Tables give the ionization energy of astatine as 9.32 eV.

Radon has an ionization energy of 10.75 eV.

Francium's ionization energy is 4.07 eV.

The ionization energy of radium is 5.28 eV.

The element actinium has an ionization energy of 5.38 eV.

Thorium's ionization energy is 6.31 eV.

The element uranium has an ionization energy of 6.19 eV.

For neptunium, the ionization energy is 6.27 eV.

The ionization energy of plutonium is 6.03 eV.

Americium has an ionization energy of 5.97 eV.